Simulation summary

| compound | space group | case | expt. | theory | remark | cell volume per atom [Å³/atom] |
|---|---|---|---|---|---|---|
| C3 Cu3 Mn4 Sc2 | C2/c | - | - | DFT-r2SCAN | - | 11.7 |
| La2 Mg1 Ni2 | Cmmm | - | - | DFT-r2SCAN | - | 23.6 |
| Mo1 Ru5 | P-62m | - | - | LAK | - | 14.4 |
| Mg2Zn3CdS2Se4 | P1 | -1.5% biaxial strain in the (100) plane | - | PET-OMat-S (machine-learned potential) | - | 24.0 |
| C4 Hf1 Si4 Sn1 | Cm | under biaxial strain of +3% in the (001) plane | - | DFT-PBEsol | - | 14.0 |
| In1 Ni3 Sn2 | Cmcm | - | - | DFT-r2SCAN | - | 17.1 |
| DyCo0.5Ru0.5Si | Pnma | random alloy | - | DFT-r2SCAN | - | 17.1 |
| CaAuLi3 | I4mm | - | - | MACE-MPA-0 (machine-learned potential) | - | 23.0 |
| zinc-blende BeSe | F-43m | - | - | DFT-PBE | - | 17.4 |
| Ge0.75Ag0.25S | Pnma | random alloy | - | r²SCAN+rVV10 | The cell didn't keep the structure that is given, since its atoms moved up to 1.5 Å from their sites and it was strained by 4%, so its values are those of a distorted form | 21.7 |
| Ge1 Si3 | P-6m2 | - | - | GFN1-xTB (tight binding) | - | 22.6 |
| KAg2RhF6 | R-3 | - | - | DFT-r2SCAN | - | 15.5 |
| Cu1 Fr5 O2 Po1 | P4/mmm | - | - | optPBE-vdW | - | 41.7 |
| O12 Te3 W1 | R-3 | - | - | r²SCAN+rVV10 | - | 11.5 |
| Au1 Bi1 S2 | R-3m | - | - | WC | - | 28.2 |
| Au2 Ni1 | I4/mmm | - | - | AM05 | - | 14.7 |
| K3YV2O8 | P-3m1 | - | volume = 16.37 Å³/atom (293 K, diffraction) | DFT-r2SCAN | - | 16.3 |
| Ga1 Mg2 | P-62c | - | volume = 20.15 Å³/atom (diffraction) | PET-OMat-S (machine-learned potential) | doubtful | 20.2 |
| CaAlF5 | P21/c | - | CaAlF5 (C2/c): volume = 13.09 Å³/atom (diffraction) | DFT-r2SCAN | - | 12.9 |
| GaAs | Cmc21 | - | GaAs (F-43m): volume = 22.59 Å³/atom (diffraction) | optB88-vdW | - | 24.1 |
| Ca2 O3 Zn1 | C2/m | - | - | Hartree-Fock | - | 12.7 |
| Ba1 O1 | P6$_3$/mmc | under an applied pressure of 6 GPa | - | DFT-PBEsol | - | 22.5 |
| Al2 Pt4 Y3 | C2/m | - | - | DFT-r2SCAN | - | 20.4 |
| As1 Ga1 In3 P3 | Pm | - | - | DFT-HSE06 | - | 24.9 |